r2SCAN+rVV10 predicts that TlTcO4 (space group P2_13) has a cell volume per atom of 17.5 Å^3/atom.

GGA-PBE predicts that LaCo2GeSi (space group I4mm) has a cell volume per atom of 16.7 Å^3/atom.

GGA-PBE predicts that Rb4BrF3 (space group Pm-3m) has a cell volume per atom of 30.4 Å^3/atom.

r2SCAN meta-GGA gives Ca7Ni2Si (space group R-3m) a cell volume per atom of 32.9 Å^3/atom.

r2SCAN+U+rVV10 gives RbVWBr6 (space group P-6m2) a cell volume per atom of 33.6 Å^3/atom.

PBE+D3(BJ) gives zinc-blende BP (uniaxially strained by +1.5% along [111]) a cell volume per atom of 11.6 Å^3/atom. Experimentally, unstrained BP (F-43m) has a volume of 11.68 Å³/atom (diffraction).

r2SCAN meta-GGA predicts that Zr3Ti2Cu3 (space group P63/mcm) has a cell volume per atom of 17.2 Å^3/atom.

MACE-MPA-0 (machine-learned potential) predicts that BPS4 (space group I-4) has a cell volume per atom of 19.5 Å^3/atom. In the lab, BPS4 (I222) shows a volume of 22.15 Å³/atom (diffraction).

PET-OMAD-S (machine-learned potential) gives CuRhO2 (space group C2/m) a cell volume per atom of 11.5 Å^3/atom. Experiment gives CuRhO2 (R-3m) a volume of 11.71 Å³/atom (diffraction).

r2SCAN+rVV10 predicts that zinc-blende CoSe has a cell volume per atom of 20.7 Å^3/atom. As measured, CoSe (P63/mmc) has a volume of 15.12 Å³/atom (diffraction).

Vashishta (force field) gives zinc-blende InP (uniaxially strained by +2% along [111]) a cell volume per atom of 25.5 Å^3/atom. Measurements on unstrained InP (F-43m) find a volume of 25.41 Å³/atom (diffraction).

r2SCAN meta-GGA gives Pa3Ru3Ga8 (space group Immm) a cell volume per atom of 17.9 Å^3/atom.